Simulation summary

Formula & Space group & Case & Theory & Result & measured \\
\hline
AlB2-type LuB$_2$ & P6/mmm & - & GGA-PBEsol & lowest optical-branch frequency at the BZ center (negative for an imaginary mode) 362.4 cm⁻¹; direction-averaged CLTE at room temperature 6.029 10⁻⁶/K; CTE perpendicular to c at room temperature 5.077 10⁻⁶/K; linear thermal expansion coefficient parallel to the c axis at room temperature 7.934 10⁻⁶/K; average Grüneisen parameter at room temperature 1.261; constant-pressure heat capacity at room temperature 53.40 J/(mol K) & - \\
WSi$_3$C$_4$ & P3m1 & - & GGA-PBEsol & lowest optical-branch frequency at the BZ center (negative for an imaginary mode) 94.37 cm⁻¹; direction-averaged CLTE at room temperature 1.913 10⁻⁶/K; average Grüneisen parameter at room temperature 0.562; constant-pressure heat capacity at room temperature 123.92 J/(mol K); 298.15 K entropy 110.80 J/(mol K) & - \\
YScInN$_3$ & P3m1 & - & PET-OMAD-S (machine-learned potential) & 298.15 K entropy 125.10 J/(mol K) & - \\
K$_4$HCl$_2$ & R-3m & - & PET-MAD, harmonic (on a structure that the potential relaxed and DFT didn't) & upper-to-lower edge frequency ratio of the lowest phonon band gap (machine-learning potential, 1 if no gap) 2.04; zero-point energy from a machine-learned potential 30.5 meV atom⁻¹; vibrational entropy at 298 K from a machine-learning potential 270.2 J/(mol K); harmonic heat capacity at 298 K by a learned potential 161.7 J/(mol K) & - \\
Cs2KNaTe2 & Cmcm & element: Cs & PBEsol, harmonic & PBEsol first phonon gap edge ratio (upper/lower, 1 if gapless) 1.43; ZPE (PBEsol) 14.3 meV atom⁻¹; phonon entropy at 298 K calculated with the PBEsol functional 322.2 J/(mol K); PBEsol cesium phonon band center 49 cm⁻¹; PBEsol average force constant of cesium 22 N/m; DFT-PBEsol per-axis ⟨u²⟩^(1/2) of Cs at T = 0 K 0.0543 Å & - \\
Cu$_2$In$_3$Sn & Fmm2 & - & PET-OMAD, quasi-harmonic to first order, at constant pressure, on a structure that the potential relaxed and DFT didn't & heat capacity at constant pressure at 300 K by a learned potential 155.4 J/(mol K) & - \\
Dy$_2$Pt$_4$Ga$_3$ & Cmce & - & PBEsol, quasi-harmonic to first order, at constant pressure, with the electrons' part, if any & isobaric heat capacity C$_p$ at room temperature (PBEsol) 225.0 J/(mol K) & - \\
RaHBr & P4/nmm & - & PBEsol, harmonic & PBEsol first phonon gap edge ratio (upper/lower, 1 if gapless) 5.92; ZPE (PBEsol) 56.1 meV atom⁻¹; phonon entropy at 298 K calculated with the PBEsol functional 107.4 J/(mol K) & - \\
chalcopyrite LiGaTe2 & I-42d & - & PET-OMAD-S (machine-learned potential) & lowest optical-branch frequency at the BZ center (negative for an imaginary mode) 42.22 cm⁻¹; direction-averaged CLTE at room temperature 16.67 10⁻⁶/K; average Grüneisen parameter at room temperature 1.054; constant-pressure heat capacity at room temperature 94.40 J/(mol K); 298.15 K entropy 154.08 J/(mol K) & linear thermal expansion coefficient 9.8 10⁻⁶/K (chalcopyrite, 303 to 563 K, variable-temperature powder XRD) \\
Na$_2$LiBr$_3$ & P-3m1 & - & r2SCAN, quasi-harmonic to first order, at constant pressure & heat capacity at constant pressure at room temperature (r2SCAN) 157.2 J/(mol K) & - \\
θ-TaN & P-6m2 & - & PBEsol, harmonic, at constant volume & vibrational heat capacity at 298 K from PBEsol harmonic phonon calculations 37.0 J/(mol K) & TaN (phase not stated): heat capacity 41.9 J/(mol K) (298.15 K) \\
ScPd$_2$Ge$_2$ & I4/mmm & element: Ge & PBEsol, harmonic, at constant volume & vibrational heat capacity at 298 K from PBEsol harmonic phonon calculations 118.5 J/(mol K) & - \\
ordered Al$_{0.5}$Ga$_{0.5}$Sb & P-4m2 & - & GGA-PBEsol & direction-averaged CLTE at room temperature 5.182 10⁻⁶/K; average Grüneisen parameter at room temperature 0.618; constant-pressure heat capacity at room temperature 46.70 J/(mol K); 298.15 K entropy 72.00 J/(mol K) & - \\
YScNi$_2$Bi$_2$ & P-4m2 & - & GGA-PBEsol & direction-averaged CLTE at room temperature 11.32 10⁻⁶/K; average Grüneisen parameter at room temperature 1.684; constant-pressure heat capacity at room temperature 145.26 J/(mol K); 298.15 K entropy 213.96 J/(mol K) & - \\
Ir$_5$CuZn$_2$B$_2$ & P4/mbm & - & a learned potential, quasi-harmonic to first order, at constant pressure, on a structure that the potential relaxed and DFT didn't & heat capacity at constant pressure at 300 K by a learned potential 225 J/(mol K) & - \\
LaEu$_3$Pd$_4$ & Im-3m & - & r2SCAN, quasi-harmonic to first order, at constant pressure, with the electrons' part, if any & heat capacity at constant pressure at room temperature (r2SCAN) 208.0 J/(mol K) & - \\
perovskite HoScO$_3$ & - & - & r2SCAN, harmonic & lattice vibrational entropy (r2SCAN, T = 298 K) 102.0 J/(mol K); softest cell-doubling zone-boundary phonon in r2SCAN (imaginary frequencies given as negative) 26 cm⁻¹; r2SCAN frequency of the highest-lying Γ phonon before the LO-TO correction 671 cm⁻¹; r2SCAN phonon frequency averaged over all modes 335 cm⁻¹; zero-point energy (r2SCAN) 62.3 meV atom⁻¹; largest imaginary phonon frequency (r2SCAN, given as negative, 0 if none) 0 cm⁻¹ & - \\
PtO & P4$_2$/mmc & - & r2SCAN, harmonic & lattice vibrational entropy (r2SCAN, T = 298 K) 43.4 J/(mol K); softest cell-doubling zone-boundary phonon in r2SCAN (imaginary frequencies given as negative) 48 cm⁻¹; r2SCAN frequency of the highest-lying Γ phonon before the LO-TO correction 642 cm⁻¹; r2SCAN phonon frequency averaged over all modes 355 cm⁻¹; zero-point energy (r2SCAN) 66.1 meV atom⁻¹; largest imaginary phonon frequency (r2SCAN, given as negative, 0 if none) 0 cm⁻¹ & highest zone-centre phonon 657 cm⁻¹ (B1g, highest of Raman-active modes only, Raman scattering) \\
NbO(PO$_4$) & Imm2 & - & r2SCAN, harmonic & upper-to-lower edge frequency ratio of the lowest phonon band gap (r2SCAN, 1 if no gap) 1.05; zero-point energy (r2SCAN) 91.1 meV atom⁻¹; lattice vibrational entropy (r2SCAN, T = 298 K) 109.9 J/(mol K) & - \\
Na2Zn(OH)4 & P21/c & - & r2SCAN, harmonic, at constant volume & constant-volume heat capacity at 298 K (r2SCAN, harmonic approximation) 177 J/(mol K) & - \\
defect chalcopyrite CdIn2Te4 & I-4 & - & PET-OMAD-S (machine-learned potential) & direction-averaged CLTE at room temperature 12.23 10⁻⁶/K; average Grüneisen parameter at room temperature 0.797; constant-pressure heat capacity at room temperature 171.78 J/(mol K); 298.15 K entropy 330.54 J/(mol K) & - \\
cubic ZnTe & - & - & GGA-PBEsol & direction-averaged CLTE at room temperature 8.099 10⁻⁶/K; average Grüneisen parameter at room temperature 0.859; constant-pressure heat capacity at room temperature 48.38 J/(mol K); 298.15 K entropy 81.84 J/(mol K) & linear thermal expansion coefficient 8.2 10⁻⁶/K (300 K), Grüneisen parameter 0.07 (zincblende, low-temperature limit, from thermal expansion), heat capacity 51 J/(mol K) (sphalerite, 298 K), standard entropy 77.8 J/(mol K) (zincblende, 298 K) \\
Rb2LiCrF6 & Fm-3m & - & PBEsol, harmonic & PBEsol first phonon gap edge ratio (upper/lower, 1 if gapless) 1.07; ZPE (PBEsol) 43.9 meV atom⁻¹; phonon entropy at 298 K calculated with the PBEsol functional 279 J/(mol K); vibrational heat capacity at 298 K from PBEsol harmonic phonon calculations 219 J/(mol K) & - \\
rock-salt CsCl & - & - & GGA-PBEsol & direction-averaged CLTE at room temperature 36.62 10⁻⁶/K; average Grüneisen parameter at room temperature 1.632; constant-pressure heat capacity at room temperature 51.86 J/(mol K); 298.15 K entropy 104.82 J/(mol K) & CsCl (CsCl structure, Pm-3m): Grüneisen parameter 1.98 (low-temperature limit (T to 0 K)); CsCl (Pm-3m): linear thermal expansion coefficient 53 10⁻⁶/K, standard entropy 101.17 J/(mol K) (298 K); CsCl (bcc, Pm-3m): heat capacity 52.5 J/(mol K) (298 K) \\
RbInSn$_2$Se$_6$ & P1 & element: Rb & PBEsol, harmonic & ZPE (PBEsol) 21.9 meV atom⁻¹; phonon entropy at 298 K calculated with the PBEsol functional 461 J/(mol K); PBEsol rubidium phonon band center 43 cm⁻¹; PBEsol average force constant of rubidium 10 N/m & - \\
SrPt3As & P4mm & - & PET-OMAD, harmonic, at constant volume, on a structure that the potential relaxed and DFT didn't & harmonic heat capacity at 298 K by a learned potential 120.0 J/(mol K) & - \\
AgBiS$_2$ & R-3m & - & GGA-PBEsol & lowest optical-branch frequency at the BZ center (negative for an imaginary mode) 69.71 cm⁻¹; direction-averaged CLTE at room temperature 19.20 10⁻⁶/K; average Grüneisen parameter at room temperature 2.307; constant-pressure heat capacity at room temperature 99.88 J/(mol K); 298.15 K entropy 168.48 J/(mol K) & AgBiS2 (phase not stated): standard entropy 166.3 J/(mol K) (298 K, EMF) \\
K$_2$HgSiSe$_4$ & I-42m & - & PET-OMAD, quasi-harmonic to first order, at constant pressure (on a structure that the potential relaxed and DFT didn't) & heat capacity at constant pressure at 300 K by a learned potential 196.0 J/(mol K) & - \\
AlB3N4 & P-43m & - & PET-OMAD-S (machine-learned potential) & direction-averaged CLTE at room temperature 2.780 10⁻⁶/K; average Grüneisen parameter at room temperature 0.954; constant-pressure heat capacity at room temperature 89.44 J/(mol K); 298.15 K entropy 45.576 J/(mol K) & - \\
rock-salt InP & Fm-3m & - & PET-OMAD-S (machine-learned potential) & direction-averaged CLTE at room temperature 15.54 10⁻⁶/K; average Grüneisen parameter at room temperature 1.923; constant-pressure heat capacity at room temperature 48.96 J/(mol K); 298.15 K entropy 74.72 J/(mol K) & InP (F-43m): linear thermal expansion coefficient 4.75 10⁻⁶/K (288 to 923 K), Grüneisen parameter 0.6 (high-temperature value, thermal expansion), standard entropy 59.8 J/(mol K) (298.15 K, evaluated compilation); InP (cubic, F-43m): heat capacity 45.44 J/(mol K) \\
Na$_3$AlF$_6$ & P-31c & - & PBEsol, quasi-harmonic to first order, at constant pressure, with the electrons' part, if any & isobaric heat capacity C$_p$ at room temperature (PBEsol) 217 J/(mol K) & Na3AlF6 (cryolite, P21/c): heat capacity 222 J/(mol K) (289 to 328 K) \\
CaMg7Ge4 & P-43m & - & GGA-PBEsol & direction-averaged CLTE at room temperature 15.67 10⁻⁶/K; average Grüneisen parameter at room temperature 1.373; constant-pressure heat capacity at room temperature 284.5 J/(mol K); 298.15 K entropy 368.5 J/(mol K) & - \\